DFT-HSE06 run on (100) In3PAs2 surface [I-4m2], 4.3 Å slab finished: calculated direct gap Eg,dir = 2.249 eV; vs experiment: bulk In3PAs2 (alloy, F-43m): band gap = 0.7 eV (0 K, transmission edge and photoluminescence)
r2SCAN+rVV10 run on SbCl2F5 [P-1] finished: C45 = -3.1 GPa, C46 = 1.4 GPa, C56 = 0.6 GPa
r2SCAN+U run on CrHfSnO6 [P-31c] finished: mean Cr Bader volume = 6.8 Å^3, mean Hf Bader volume = 9.8 Å^3, mean Sn Bader volume = 10.1 Å^3, mean O Bader volume = 12.3 Å^3
r2SCAN+rVV10 run on beryllium selenide (BeSe) [P-3m1] finished: ratio of bulk modulus to shear modulus = 1.71, longitudinal elastic wave velocity (vl) = 4.05 km/s, S-wave velocity VS = 2.32 km/s, mean acoustic wave velocity = 2.58 km/s, Debye temperature = 290 K, minimum phonon thermal conductivity = 0.69 W m-1 K-1
r2SCAN with HSE06 band edges run on Cu2SiSe3 [Cc], Pm on Cu's site, site 4a at 0 0.09 0, in the growth that favours it most (remark: further charges may be stable) finished: formation energy (charge +2, Fermi level at VBM) = 1.81 eV, formation energy (charge +1, Fermi level at VBM) = 2.80 eV, formation energy (charge 0, Fermi level at VBM) = 3.44 eV
r2SCAN+rVV10 with HSE06 band edges run on GeAsSe(001) on top of ZnSiN2(010) finished: valence band lineup (GeAsSe measured from ZnSiN2) = 0.224 eV, conduction band lineup (GeAsSe measured from ZnSiN2) = -2.38 eV
r2SCAN with the coupling to phonons run on Ca4In2N [I41/amd] finished: Sommerfeld constant γ from r2SCAN = 6.19 mJ/(mol K²)
DFT-HSE06 run on MnZrTiSe4 [Cm] finished: calculated electronic band gap = 0.0 eV
r2SCAN+rVV10 run on Cs2Ga2As2O [C2/m], T/K = 300 finished: median phonon group velocity (heat-carrying modes, κ_max direction) = 1.5 km/s, median lifetime of phonons carrying heat along the best-conducting direction = 14 ps
r2SCAN with HSE06 band edges run on strontium aluminum fluoride (SrAlF5) [P2_1/c], Sm dopant on a Sr site (Sm_Sr), Wyckoff position 4e at (0.18, 0.22, 0.36) finished: ZPL energy for hole capture by the 0 charge state = 8.63 eV, relaxation energy E_rel (hole capture, initial charge 0) = 1.70 eV, average phonon energy for hole capture in charge state 0 = 52 meV, lower bound on the HR factor for hole capture at charge 0 = 32.7, classical hole capture barrier (q = 0) = 7.05 eV, luminescence band maximum for radiative capture of a hole by the defect with charge 0 = 6.93 eV
r2SCAN+rVV10 run on Ti2AlN(0001)/6H SiC(10-10) junction finished: shortest interfacial contact distance = 2.19 Å, interfacial dipole shift = -0.320 eV
DFT-r2SCAN run on Ti4CuAlC2 [P-6m2] finished: average imaginary part of the interband relative permittivity (800–2500 nm) = 31
the learned potential PET-OMat, at its own relaxed structure and not DFT's run on BaNi2Al [Cmme] finished: equilibrium volume predicted by a machine-learned interatomic potential = 24.25 Å³/atom, E_f (MLIP energies, MLIP-relaxed geometries) = -0.345 eV/atom, MLIP energy above competing phases (MLIP-relaxed structures) = 48 meV atom⁻¹
r2SCAN+U run on MgV2O5 [Cmcm], T/K = 300 finished: lattice thermal conductivity κL in the a direction = 7.2 W m-1 K-1, lattice thermal conductivity along the b axis = 4.8 W m-1 K-1, κL along c = 7.3 W m-1 K-1
r2SCAN+U+rVV10 run on CoHfSnO6 [P-31c] finished: density = 7.66 g/cm^3, energy above the convex hull of competing phases = 147 meV atom⁻¹
DFT-r2SCAN run on CaMg5Sn6 [Immm] finished: EFG Vzz (Ca) = 0.24 ×10²¹ V/m², asymmetry parameter η of the Ca EFG tensor = 0.85, Ca NQCC (absolute value) = 0.236 MHz, highest-frequency Ca NQR line = 0.047 MHz